{"formula": "tetragonal barium tin oxide Ba4Sn3O10", "sg": "I4/mmm, no. 139", "xc": "r2SCAN", "pressure shift rate of the highest-frequency vibrational mode [cm-1/GPa]": 7.5, "mode gamma of the highest-energy phonon": 1.46, "minimum mode Grüneisen parameter for frequencies at or above 50 cm-1": 0.3, "incompressibility [GPa]": 133}
{"formula": "orthorhombic bismuth magnesium vanadium oxide BiMg2VO6", "sg": "Cmcm, no. 63", "xc": "r2SCAN", "pressure shift rate of the highest-frequency vibrational mode [cm-1/GPa]": 3.7, "mode gamma of the highest-energy phonon": 0.32, "minimum mode Grüneisen parameter for frequencies at or above 50 cm-1": -5.2, "incompressibility [GPa]": 83}
{"formula": "orthorhombic samarium iridium boride SmIr2B2", "sg": "Fddd, no. 70", "xc": "r2SCAN", "pressure shift rate of the highest-frequency vibrational mode [cm-1/GPa]": 6.5, "mode gamma of the highest-energy phonon": 1.61, "minimum mode Grüneisen parameter for frequencies at or above 50 cm-1": 0.56, "incompressibility [GPa]": 207}
{"formula": "hexagonal intermetallic Na2MgPb", "sg": "P6_3/mmc, no. 194", "xc": "r2SCAN", "pressure shift rate of the highest-frequency vibrational mode [cm-1/GPa]": 12.2, "mode gamma of the highest-energy phonon": 1.19, "minimum mode Grüneisen parameter for frequencies at or above 50 cm-1": 0.8, "incompressibility [GPa]": 22}
{"formula": "1T-CrSe2", "xc": "r2SCAN+rVV10", "pressure shift rate of the highest-frequency vibrational mode [cm-1/GPa]": 6.2, "mode gamma of the highest-energy phonon": 1.11, "minimum mode Grüneisen parameter for frequencies at or above 50 cm-1": 0.7, "incompressibility [GPa]": 46}
{"formula": "tetragonal zirconium copper germanide ZrCuGe2", "sg": "P4/nmm, no. 129", "xc": "r2SCAN", "pressure shift rate of the highest-frequency vibrational mode [cm-1/GPa]": 3.6, "mode gamma of the highest-energy phonon": 1.86, "minimum mode Grüneisen parameter for frequencies at or above 50 cm-1": 1.5, "incompressibility [GPa]": 125}
{"formula": "hexagonal holmium manganese gallium silicide Ho3Mn3Ga2Si", "sg": "P-62m, no. 189", "xc": "r2SCAN", "pressure shift rate of the highest-frequency vibrational mode [cm-1/GPa]": 6.8, "mode gamma of the highest-energy phonon": 1.76, "minimum mode Grüneisen parameter for frequencies at or above 50 cm-1": 0.9, "incompressibility [GPa]": 79}
{"formula": "monoclinic intermetallic NiBi2", "sg": "C2/m, no. 12", "xc": "r2SCAN+rVV10", "pressure shift rate of the highest-frequency vibrational mode [cm-1/GPa]": 2.5, "mode gamma of the highest-energy phonon": 0.60, "minimum mode Grüneisen parameter for frequencies at or above 50 cm-1": 0.35, "incompressibility [GPa]": 51}
{"formula": "trigonal barium strontium oxide BaSr2O3", "sg": "P-3m1, no. 164", "xc": "r2SCAN", "pressure shift rate of the highest-frequency vibrational mode [cm-1/GPa]": 5.6, "mode gamma of the highest-energy phonon": 1.12, "minimum mode Grüneisen parameter for frequencies at or above 50 cm-1": 1.0, "incompressibility [GPa]": 86}
{"formula": "hexagonal ruthenium boride Ru2B3", "sg": "P6_3/mmc, no. 194", "xc": "r2SCAN", "pressure shift rate of the highest-frequency vibrational mode [cm-1/GPa]": 3.2, "mode gamma of the highest-energy phonon": 1.38, "minimum mode Grüneisen parameter for frequencies at or above 50 cm-1": 1.1, "incompressibility [GPa]": 309}
{"formula": "ZnV2O6", "sg": "Pbcn", "xc": "r2SCAN", "pressure shift rate of the highest-frequency vibrational mode [cm-1/GPa]": 3.2, "mode gamma of the highest-energy phonon": 0.54, "minimum mode Grüneisen parameter for frequencies at or above 50 cm-1": 0.16, "incompressibility [GPa]": 159, "expt.": "ZnV2O6 (monoclinic ambient phase, C2/m): bulk modulus 129 GPa (300 K, high-pressure synchrotron powder XRD)"}
{"formula": "Co3N", "sg": "P6322", "xc": "r2SCAN", "pressure shift rate of the highest-frequency vibrational mode [cm-1/GPa]": 3.7, "mode gamma of the highest-energy phonon": 1.26, "minimum mode Grüneisen parameter for frequencies at or above 50 cm-1": 0.49, "incompressibility [GPa]": 202}
{"formula": "monoclinic magnesium manganese oxide Mg4MnO5", "sg": "C2/m, no. 12", "xc": "r2SCAN+U", "pressure shift rate of the highest-frequency vibrational mode [cm-1/GPa]": 3.6, "mode gamma of the highest-energy phonon": 1.01, "minimum mode Grüneisen parameter for frequencies at or above 50 cm-1": 0.88, "incompressibility [GPa]": 165}
{"formula": "orthorhombic ordered Mg0.25Cd0.75Te", "sg": "Amm2, no. 38", "xc": "r2SCAN+rVV10", "pressure shift rate of the highest-frequency vibrational mode [cm-1/GPa]": 9.1, "mode gamma of the highest-energy phonon": 1.49, "minimum mode Grüneisen parameter for frequencies at or above 50 cm-1": 0.5, "incompressibility [GPa]": 42}
{"formula": "rhombohedral Bi3AsTe6", "sg": "R3m, no. 160", "xc": "r2SCAN+rVV10", "pressure shift rate of the highest-frequency vibrational mode [cm-1/GPa]": 3.2, "mode gamma of the highest-energy phonon": 0.51, "minimum mode Grüneisen parameter for frequencies at or above 50 cm-1": 0.1, "incompressibility [GPa]": 28}
{"formula": "monoclinic BaMo2(P2O7)2", "sg": "C2/c, no. 15", "xc": "r2SCAN+U", "pressure shift rate of the highest-frequency vibrational mode [cm-1/GPa]": 3.5, "mode gamma of the highest-energy phonon": 0.17, "incompressibility [GPa]": 59}
{"formula": "tetragonal scandium titanium nitride Sc4TiN4", "sg": "I4/m, no. 87", "xc": "r2SCAN", "pressure shift rate of the highest-frequency vibrational mode [cm-1/GPa]": 3.1, "mode gamma of the highest-energy phonon": 0.91, "minimum mode Grüneisen parameter for frequencies at or above 50 cm-1": 0.91, "incompressibility [GPa]": 176}
{"formula": "SrCu4Sn2", "sg": "I4/mcm", "xc": "r2SCAN", "pressure shift rate of the highest-frequency vibrational mode [cm-1/GPa]": 4.8, "mode gamma of the highest-energy phonon": 1.84, "minimum mode Grüneisen parameter for frequencies at or above 50 cm-1": 0.2, "incompressibility [GPa]": 84}
{"formula": "avogadrite (KBF4)", "sg": "Pnma", "xc": "r2SCAN", "pressure shift rate of the highest-frequency vibrational mode [cm-1/GPa]": 3.0, "mode gamma of the highest-energy phonon": 0.06, "minimum mode Grüneisen parameter for frequencies at or above 50 cm-1": 0.02, "incompressibility [GPa]": 24}
{"formula": "cubic ordered GaAs0.75P0.25", "sg": "P-43m, no. 215", "xc": "r2SCAN", "pressure shift rate of the highest-frequency vibrational mode [cm-1/GPa]": 6.3, "mode gamma of the highest-energy phonon": 1.41, "minimum mode Grüneisen parameter for frequencies at or above 50 cm-1": -1.0, "incompressibility [GPa]": 76}
{"formula": "tetragonal ytterbium ruthenium phosphide YbRu2P2", "sg": "I4/mmm, no. 139", "xc": "r2SCAN", "pressure shift rate of the highest-frequency vibrational mode [cm-1/GPa]": 6.8, "mode gamma of the highest-energy phonon": 2.32, "minimum mode Grüneisen parameter for frequencies at or above 50 cm-1": 0.87, "incompressibility [GPa]": 137}
{"formula": "cubic Ca4Al6O12S", "sg": "I-43m, no. 217", "xc": "r2SCAN", "pressure shift rate of the highest-frequency vibrational mode [cm-1/GPa]": 7.1, "mode gamma of the highest-energy phonon": 0.76, "minimum mode Grüneisen parameter for frequencies at or above 50 cm-1": -8.4, "incompressibility [GPa]": 96}
{"formula": "monoclinic barium chromium oxide Ba5Cr5O14", "sg": "C2/m, no. 12", "xc": "r2SCAN+U", "pressure shift rate of the highest-frequency vibrational mode [cm-1/GPa]": 4.5, "mode gamma of the highest-energy phonon": 0.58, "minimum mode Grüneisen parameter for frequencies at or above 50 cm-1": 0.23, "incompressibility [GPa]": 109}
{"formula": "rhombohedral perovskite BiAlO3", "xc": "r2SCAN", "pressure shift rate of the highest-frequency vibrational mode [cm-1/GPa]": 5.1, "mode gamma of the highest-energy phonon": 0.89, "minimum mode Grüneisen parameter for frequencies at or above 50 cm-1": -1.03, "incompressibility [GPa]": 130}